Computed values

According to r2SCAN meta-GGA, Cs$_{2}$Sn$_{2}$O$_{3}$ (I2$_{1}$3, no. 199) has a formation energy of -1.57 eV per atom.
At the PET-OMAD-S (machine-learned potential) level, CsCl-type rhodium aluminide shows a formation energy of -1.10 eV per atom. Experimentally, RhAl (Pm-3m) has a formation enthalpy of -212.7 kJ/mol, or -1.102 eV/atom (powder, direct synthesis calorimetry).
According to DFT-LDA, HfNiGe (F-43m, no. 216) has a formation energy of -0.84 eV per atom.
According to r2SCAN meta-GGA, SnMo$_{6}$S$_{8}$ Chevrel phase has a formation energy of -0.75 eV per atom.
According to r2SCAN meta-GGA, FeIrSbO6 (P-421m) has a formation energy of -1.35 eV per atom.
According to r2SCAN meta-GGA, TaZr2NbN4 (P-6m2) has a formation energy of -1.56 eV per atom.
According to r²SCAN+U, Fe2O3 (C2) has a formation energy of -1.66 eV per atom. In experiments on Fe2O3 (R-3c), the formation enthalpy is -824.2 kJ/mol.
At the HSEsol level, NaAs (P2$_{1}$/c, no. 14) shows a formation energy of -0.45 eV per atom. When NaAs (P212121) is measured, the formation enthalpy is -96.2 kJ/mol, or -0.499 eV/atom (single crystal, 298.15 K).
At the DFT (PBE) level, RhPtAl$_{2}$ (P4/mmm, no. 123) shows a formation energy of -0.99 eV per atom.
According to r2SCAN meta-GGA, Ti$_{3}$SnO (Pm-3m, no. 221) has a formation energy of -1.27 eV per atom.
According to r²SCAN+rVV10, VN$_{2}$F$_{2}$ (P4/mmm, no. 123) has a formation energy of -1.82 eV per atom.
At the r2SCAN meta-GGA level, MgIn$_{2}$F$_{4}$ (I4/mmm, no. 139) shows a formation energy of -2.60 eV per atom.
At the r2SCAN meta-GGA level, Ti8Ir3B6 (Cmmm) shows a formation energy of -0.95 eV per atom.
According to r2SCAN meta-GGA, Cs$_{2}$LiBiO$_{4}$ (I-4, no. 82) has a formation energy of -1.44 eV per atom.
According to HSE06 hybrid DFT, MgGa$_{3}$N$_{3}$ (P3m1, no. 156) has a formation energy of -0.53 eV per atom.
According to PW91, TaTiNbN3 (I4mm) (remark: doubtful: it includes the strain energy of another functional's geometry) has a formation energy of -1.20 eV per atom.